compound & symmetry & case & theory & remark & result & experimental value \\
\hline
magnesium zinc telluride (MgZn$_{4}$Te$_{5}$) & I-4m2, #119 & - & DFT (r2SCAN) & - & minimum optical phonon frequency ω$_{min}$ at the Γ point (imaginary modes negative) 38.63 cm^-1; average ε$_{∞}$ 7.162; mean long-wavelength refractive index 2.676 & - \\
La$_{3}$CTe & Pnma, #62 & - & r2SCAN+rVV10 & - & elastic tensor component C$_{11}$ 73.5 GPa; elastic tensor component C$_{12}$ 37.2 GPa; elastic tensor component C$_{13}$ 39.0 GPa; elastic tensor component C$_{22}$ 107 GPa; elastic tensor component C$_{23}$ 32.0 GPa; elastic tensor component C$_{33}$ 89.3 GPa & - \\
yttrium gallium tin nitride (Y$_{4}$GaSnN) & Cmcm, #63 & - & DFT (r2SCAN) & - & ħω_p 1.19 eV; root-mean-square Fermi velocity 3.74 ×10⁵ m/s; ρ$_{0λ}$ product 143 ×10⁻¹⁶ Ω m²; lowest free-carrier plasma energy 1.00 eV; maximum plasma frequency 1.49 eV; product of resistivity and electron mean free path along the most favourable axis 105 ×10⁻¹⁶ Ω m² & - \\
Ir2CoSi & Cmcm & - & DFT (r2SCAN) & - & calculated band gap 0.00 eV & - \\
PdPoI$_{2}$ & P2$_{1}$/m, #11 & - & r2SCAN+rVV10 & - & number of 4d electrons per palladium atom in filled states 9.1; barycentre of the filled part of the Pd 4d band referenced to the valence band edge E$_{v}$ -3.28 eV; number of 6p electrons per polonium atom in filled states 3.6; barycentre of the filled part of the Po 6p band referenced to the valence band edge E$_{v}$ -3.90 eV; number of 5p electrons per iodine atom in filled states 5.2; barycentre of the filled part of the I 5p band referenced to the valence band edge E$_{v}$ -2.62 eV & - \\
La2ZnNiO6 & R-3 & at 300 K & r2SCAN+U & - & 50% quantile of the κ$_{L}$-weighted phonon frequency distribution for a 100 nm grain size 97 cm^-1; 90% quantile of the κ$_{L}$-weighted phonon frequency distribution for a 100 nm grain size 402 cm^-1 & - \\
lithium bismuth indium oxide (Li$_{4}$BiInO$_{6}$) & C2, #5 & - & DFT (r2SCAN) & - & unsigned quadrupole coupling constant (QCC) of In 59.3 MHz; highest In NQR frequency 9.88 MHz & - \\
La$_{4}$FeOS$_{6}$ & P6$_{3}$mc, #186 & - & DFT (r2SCAN) & - & avg. Bader vol. (La) 20.1 Å^3; avg. Bader vol. (Fe) 11.9 Å^3; avg. Bader vol. (O) 13.2 Å^3; avg. Bader vol. (S) 26.7 Å^3 & - \\
titanium germanide (Ti$_{5}$Ge$_{3}$) & P6$_{3}$/mcm, #193 & Cd incorporated on the Ge sublattice, 1/12 substitution & hybrid DFT (HSE06) & - & density of states within about 0.4 eV of the Fermi energy 0.430 states/eV per atom & - \\
lithium metavanadate & P2$_{1}$/c, #14 & - & hybrid DFT (HSE06) & - & calculated min. direct gap 4.69 eV & LiVO3 (C2/c): band gap 3.1 eV (powder, 295 K, diffuse reflectance) \\
TiNb(PO4)3 & R3c & - & DFT (r2SCAN) & - & NN P–O separation 1.51 Å; NN Ti–O separation 1.91 Å; NN Nb–O separation 1.94 Å & - \\
intermetallic HfNbAl & Imma, #74 & - & DFT (r2SCAN) & - & density of states at the Fermi energy 0.89 per eV per atom & - \\
Sr$_{4}$As$_{2}$O & P2$_{1}$/m, #11 & - & hybrid DFT (HSE06) & - & calculated min. direct gap 0.85 eV; calculated electronic band gap E$_{g}$ with SOC included 0.83 eV & - \\
BaNiP2O7 & P-1 & at 600 K & r2SCAN+U & - & v$_{median}$ of heat carriers along the axis of largest κ 1.8 km s⁻¹; median relaxation time τ of the heat carriers in the direction of maximum thermal conductivity 2.0 ps & - \\
rubidium palladium gold oxide (Rb$_{5}$PdAuO$_{2}$) & P4/mmm, #123 & - & r2SCAN+rVV10 & - & density of states at the Fermi energy 0.43 per eV per atom & - \\
Bi$_{2}$Pd(SeO$_{3}$)$_{4}$ & P2$_{1}$/c, #14 & - & DFT (r2SCAN) & - & electron effective mass m$_{n}$* (density of states) 6.9 mₑ; CB effective density of states at room temperature 4.6e+20 cm⁻³; spacing of the two lowest CBs 0.08 eV; effective mass of holes 13 mₑ; m$_{h}$* (DOS) 13 mₑ; effective valence band density of states (300 K) 1.2e+21 cm⁻³ & - \\
BaSr2MnSe4 & Cmcm & - & DFT (r2SCAN) & - & mean atomic spin moment of manganese including its induced spin density 4.94 μB & - \\
CaRh3Ge2 & P6/mmm & -1% uniaxial strain along [0001] & hybrid DFT (HSE06) & - & strain energy E$_{s}$ 1.204 meV/atom; longitudinal stress in uniaxial tension (+) or compression (−) -2.110 GPa & - \\
intermetallic La$_{2}$ZnIn$_{3}$ & Pmm2, #25 & - & DFT (r2SCAN) & - & ħω_p 3.41 eV; root-mean-square Fermi velocity 4.54 ×10⁵ m/s; ρ$_{0λ}$ product 20.3 ×10⁻¹⁶ Ω m²; lowest free-carrier plasma energy 2.86 eV; maximum plasma frequency 4.11 eV; product of resistivity and electron mean free path along the most favourable axis 13.3 ×10⁻¹⁶ Ω m² & - \\
MgAlNO & Pmc21 & - & LAK & - & m$_{e}$* 0.33 mₑ & - \\
iron vanadium oxide (Fe$_{2}$V$_{2}$O$_{7}$) & C2/m, #12 & - & r2SCAN+U & - & average Fe vibrational frequency ω$_{av}$ 174 cm^-1; average V vibrational frequency ω$_{av}$ 391 cm^-1; average O vibrational frequency ω$_{av}$ 414 cm^-1 & - \\
C2/m BiSe2(100) on F-43m GaSb(110) & - & - & r2SCAN+rVV10 & - & shortest interatomic distance across the interface 2.41 Å & - \\
intermetallic MoRh$_{5}$ & Cmmm, #65 & - & optB86b-vdW & doubtful: it includes the strain energy of another functional's geometry & heat of formation -0.17 eV/atom & - \\
intermetallic Ti$_{2}$Ta$_{2}$Zn & Fmmm, #69 & - & DFT (r2SCAN) & - & real permittivity ε′ at 633 nm -1.8; imaginary part of the dielectric constant at a wavelength of 633 nm 14 & - \\
Al$_{8}$As$_{7}$P & F-43m, #216 & (331) surface & DFT (r2SCAN) & may be polar & surface energy 1.12 J/m^2 & - \\
Sr4Al6O12Te & I-43m & - & DFT (r2SCAN) & - & conduction-band Fröhlich electron–phonon coupling constant 2.91; electron polaron binding energy 114 meV; polaron-renormalized electron effective mass 0.69 mₑ; hole polaron coupling constant (Froehlich alpha) 14.2; mean energy of the longitudinal polar phonons 37 meV & - \\
C$_{16}$H$_{22}$Br$_{2}$N$_{2}$ & P-1, #2 & - & DFT (r2SCAN) & - & r2SCAN E$_{g}$ w/o SOC 2.59 eV & - \\
SnSb$_{4}$Te$_{7}$ & P-3m1, #164 & - & hybrid DFT (HSE06) & - & calculated band gap 0.40 eV & - \\
intermetallic Ca$_{6}$PdZn$_{5}$ & Cmmm, #65 & - & DFT (r2SCAN) & - & Ca 3d partial density of states at the Fermi level per eV per Ca atom 0.65; Pd 4d partial density of states at the Fermi level per eV per Pd atom 0.14; Zn 3d partial density of states at the Fermi level per eV per Zn atom 0.006 & - \\
vanadium telluride (V$_{3}$Te$_{2}$) & I4/mmm, #139 & freestanding sheet, 1L & r2SCAN+rVV10 & - & work function φ 4.00 eV & - \\
RbMo3Se3 & P63/m, #176 & - & HSE06 + SOC & - & intrinsic electron or hole concentration at room temperature 3.5e+19 cm⁻³; intrinsic electron or hole concentration at 600 K 5.5e+19 cm⁻³; intrinsic electron or hole concentration at 900 K 7.7e+19 cm⁻³ & - \\
barium palladium silicide (BaPdSi$_{2}$) & Pmmn, #59 & (001) surface, top layer Ba, then 2 Si & DFT (r2SCAN) & - & work function φ 1.28 eV & - \\